Computed values

Crystal  Space group  Case  Functional  Remark  Result  experiment
tetragonal BaLa2ZnS5  I4/mcm  -  r2SCAN meta-GGA  -  isochoric specific heat at 298 K 0.328 J/(g K)  -
monoclinic Na2LiCe3S6  C2/m  -  r2SCAN meta-GGA  -  electron density of states mass 3.5 m_e; effective density of conduction states at 300 K 1.6e+20 per cm³; distance to the next conduction band of its spin 0.00 eV; distance to the conduction bottom of the other spin 0.20 eV; hole mass 29 m_e; hole density of states mass 22 m_e  -
orthorhombic ZrTi2Sn  Cmcm  -  r2SCAN meta-GGA  -  bulk modulus 114 GPa  -
monoclinic Na2SnCl5F  Cm  -  HSE06 hybrid DFT  doubtful  hole mass (harmonic mean over directions) 3.692 m_e  -
HfNbSn  I4mm  -  r2SCAN meta-GGA  -  resistivity times mean free path along worst axis 57.7 ×10⁻¹⁶ Ω m²  -
orthorhombic PbCN2  Pnma  -  r2SCAN+rVV10  -  volume 15.5 Å³/atom  PbCN2 (Pna21): volume = 15.75 Å³/atom (diffraction)
delafossite AgInO2  -  hydrogen interstitial  HSE06 hybrid DFT  -  transition level above valence band (+1/0) 1.56 eV; transition level below conduction band (+1/0) 0.06 eV  -
orthorhombic Cs2AuH  Cmcm  -  r2SCAN + SOC  -  valence spin splitting 0.00 meV; valence spin splitting coefficient α 0.00 eV Å; conduction spin splitting 0.00 meV; conduction spin splitting coefficient α 0.00 eV Å  -
rock-salt LaSe  Fm-3m  gap: HSE06, wavelength: 365, period: 100, width: 30, height: 150  PBEsol, with independent particles  -  film's refractive index n at 365 nm 2.28; film's extinction coefficient k at 365 nm 0.46  -
Si(100) covered by Lu5Si3, with segregated B  -  -  r2SCAN meta-GGA  -  interface energy 0.82 J/m²  -
ScPt(110) (Pm-3m)/CaSb2O6(11-20) (P-31m)  -  -  r2SCAN+rVV10 with HSE06 band edges  this method failed a lab check: a barrier's change between two metals on one substrate  electron barrier 0.54 eV; hole barrier 4.26 eV  -
BaSeSO6  R3  +1.6% biaxial strain in the (0001) plane  PET-OMAD-S+D3(BJ) (machine-learned potential)  -  volume 22.8 Å³/atom  -
CaRh2Ga3  Cmcm  -  r2SCAN meta-GGA  metallic, and in good metals electrons carry most of the heat  bulk over shear modulus 2.44; longitudinal sound speed 4.62 km/s; transverse sound speed 2.38 km/s; mean sound speed 2.66 km/s; Debye temperature 303 K; minimum lattice thermal conductivity 0.76 W/(m K)  -
orthorhombic ordered Sr0.75Ca0.25O  Cmmm  oxygen monovacancy, atomic position 4i: 0, 0.26, 0  HSE06 hybrid DFT  further charges may be stable  transition level above valence band (+2/+1) 2.31 eV; transition level below conduction band (+2/+1) 2.50 eV; transition level above valence band (+1/0) 3.92 eV; transition level below conduction band (+1/0) 0.90 eV  -
rhombohedral Tl2InCrCl6  R-3  -  r2SCAN+U+rVV10  -  quadrupole coupling size (Cl) 21.7 MHz; highest NQR line (Cl) 10.9 MHz  -
Mg2CdZn2Se5  Imm2  electrons  r2SCAN + SOC  -  Seebeck coefficient at 300 K (doping 1e+18 per cm³) -265 μV/K; Seebeck coefficient at 300 K (doping 1e+19 per cm³) -101 μV/K; Seebeck coefficient at 300 K (doping 1e+20 per cm³) -27 μV/K  -